First-principles data

Compound  Symmetry  System  experimental value  Functional  Cell volume per atom [Å3/atom]
Ba2HfTaO6  No. 225  -  -  mBEEF  14.0
Zr3WS8  No. 149  -  -  r²SCAN+rVV10  22.0
BaMnFe3O7  No. 5  -  -  HSE06  13.2
La2Mg3N4  No. 11  -  -  r2SCAN  15.5
FeAg8  No. 139  -  -  EAM (force field)  16.6
Sn6S2PoTe3  No. 12  +1.5% uniaxial strain along [010]  -  r2SCAN  30.5
CeCuH4  No. 40  -  -  r2SCAN  9.8
Rb2PdF3Br  No. 38  -  -  r²SCAN+SOC  22.6
La8RuIr2Pt  No. 10  -  -  r2SCAN  33.7
CsKTl2Cl8  No. 82  -  -  r²SCAN+rVV10  32.4
CsSmW2O8  No. 164  -  -  r2SCAN  22.1
AgSeF5  No. 9  -  -  r2SCAN  14.4
copper aluminum oxide (CuAlO2)  No. 122  -  CuAlO2 (R-3m): volume = 10.04 Å³/atom (diffraction)  LDA  10.5
Sc4MgFe2Ni  I4/mmm  -  -  r2SCAN  17.9
GeSi11C2  No. 160  -0.8% uniaxial strain along [0001]  -  SevenNet-0 (machine-learned potential)  17.1
CsNaS  No. 187  -  CsNaS (P4/nmm): volume = 30.43 Å³/atom (diffraction)  PBEsol  31.4